DFT results

In2CO (R-3m), -0.8% biaxial strain in the (0001) plane by r²SCAN -> average volume per atom 14.7 Å^3/atom
rocksalt InTe by PBEsol + spin-orbit coupling -> dimensionless electron–phonon coupling (EPC) strength λ 0.64, proportion of the total e-ph coupling strength λ carried by the three lowest-lying branches 60 %, superconducting transition temperature 1.8 K, Tc^aniso 1.9 K, Tc^McMillan 2.0 K, Tc (Allen-Dynes) 2.1 K [expt.: electron–phonon coupling constant = 0.78 (polycrystal, by McMillan's formula, McMillan equation from Tc and calorimetric Debye temperature), superconducting temperature = 3.5 K (NaCl type, high-pressure phase, approximate)]
Mg3VH7 (P63/mmc) by r²SCAN -> average volume per atom 9.7 Å^3/atom
Ca₅YZn₆ (Cmmm) by r²SCAN -> reflectance (λ = 450 nm) 56 %, reflectance (λ = 550 nm) 48 %, reflectance (λ = 633 nm) 48 %, reflectance (λ = 650 nm) 49 %
ZnN6 (C2) by r²SCAN -> length of lattice vector a 10.97 Å, unit-cell edge length b 5.633 Å, lattice parameter c 7.190 Å, D_calc 2.516 g/cm^3, mean distance to the closest neighbouring atom 1.279 Å, angle between the a and c axes of the conventional cell 117.4 °
russellite Bi₂O₆W, positive charge carriers (holes) by r2SCAN + spin-orbit coupling -> Seebeck coefficient (1e+18 cm⁻³ doping, 300 K) 688 μV K⁻¹, Seebeck coefficient (1e+19 cm⁻³ doping, 300 K) 490 μV K⁻¹, Seebeck coefficient (1e+20 cm⁻³ doping, 300 K) 293 μV K⁻¹, Seebeck coefficient (1e+21 cm⁻³ doping, 300 K) 119 μV K⁻¹
CrW₃ (Fm3̄m) by r²SCAN -> compression modulus 295 GPa
Al₂InP₃ (Cc), Va_In, optimal growth conditions for forming the defect by r2SCAN with HSE06 band edges (remark: further charges may be stable) -> defect formation energy of the +1 charge state for EF at the valence band edge 2.25 eV, defect formation energy of the 0 charge state for EF at the valence band edge 3.98 eV, defect formation energy of the -1 charge state for EF at the valence band edge 4.83 eV, defect formation energy of the -2 charge state for EF at the valence band edge 6.13 eV, defect formation energy of the -3 charge state for EF at the valence band edge 7.82 eV